Simulation summary

Sr4CuAgN2 (Amm2, #38) by r2SCAN => average volume per atom 23.7 Å³ per atom
InGaNSb (P3m1), at 3 GPa by PBEsol => average volume per atom 19.0 Å³ per atom
HgPu(PO4)2 (C2/m, #12) by r2SCAN+U => average volume per atom 15.7 Å³ per atom
Al2BiSbTe4 (P2/m, #10) by PBEsol => average volume per atom 27.1 Å³ per atom
CdSnAsP (R3m, #160) by r2SCAN+rVV10 => average volume per atom 26.8 Å³ per atom
ScTi8O6 (P2/c) by r2SCAN => average volume per atom 12.3 Å³ per atom
SrNiF6 (R-3m, #166), -4.5% biaxial strain in the (11-20) plane by r2SCAN+rVV10 => average volume per atom 11.2 Å³ per atom [observed: unstrained SrNiF6 (R-3m): volume = 12.02 Å³/atom (diffraction)]
YIrGe (P4/nmm) by r2SCAN => average volume per atom 19.6 Å³ per atom
Sr2TiPt4Ga3 (P-4m2) by r2SCAN => average volume per atom 19.7 Å³ per atom
Fe6BeGa (P4/mmm, #123) by PBEsol => average volume per atom 10.8 Å³ per atom
Ti3Co4Al (P4/mmm, #123) by PBEsol => average volume per atom 12.3 Å³ per atom
Ti4ZnInC2 (P-6m2, #187) by HSE03 => average volume per atom 14.3 Å³ per atom
LiCu5Al6Te12 (C2, #5) by r2SCAN => average volume per atom 27.8 Å³ per atom
Ag2PbTe3 (Imm2) by PBEsol => average volume per atom 33.4 Å³ per atom
VOF (P21/c) by r2SCAN+U => average volume per atom 10.2 Å³ per atom
ordered In0.4Al0.6P (R3m, #160) by GFN1-xTB (tight binding) => average volume per atom 23.4 Å³ per atom